First-principles data

When Ba(ClO4)2 (space group C2/m) is calculated with r2SCAN, the mean atomic volume is 14 Å^3/atom. Experimentally, Ba(ClO4)2 (Fddd) has a volume of 13.84 Å³/atom (298 K, diffraction).
When BaThO3 (space group Imma) is calculated with PBE0, the calculated band-gap energy is 5.8 eV.
We ran PET-OMAD-S (machine-learned potential) on CsCl-type RhGa and found that its mean atomic volume is 13 Å^3/atom. Measurements on it find a volume of 13.55 Å³/atom (diffraction).
When MnFeCo5Pd (space group No. 123) is calculated with PBEsol, the lattice parameter a is 3.547 Å, the cell parameter along the c axis is 6.992 Å, the calculated density is 9.660 g/cc, the mean distance to the closest neighbouring atom is 2.446 Å and the mean nearest-neighbour (NN) distance of palladium for a coordination number of 12 is 2.541 Å.
When ordered Zr0.2Ti0.8N (space group No. 12) is calculated with PBE, the G is 167 GPa and the elastic modulus (E) is 413 GPa.
When a (10-10)-oriented surface of Si2CGe (space group No. 186) (14.7 Å slab) is calculated with PBEsol, the mean distance to the closest neighbouring atom is 2.024 Å, the vertical distance between the film's topmost and bottommost nuclei is 15.17 Å and the minimum distance between any two atoms is 1.828 Å.
When Ni5O3(OH)4 (space group No. 5) is calculated with r2SCAN, the maximum on-site magnetic moment is 1.65 μ_B, the saturation magnetisation μ_0M_s is 0.00 T and the E(lowest non-FM order) − E(FM) is -96 meV per magnetic atom.
We ran vdW-DF-cx on a sheet of 3R-tungsten disulphide (space group No. 160) (1L) and found that its cleaving energy is 0.4 J/m^2.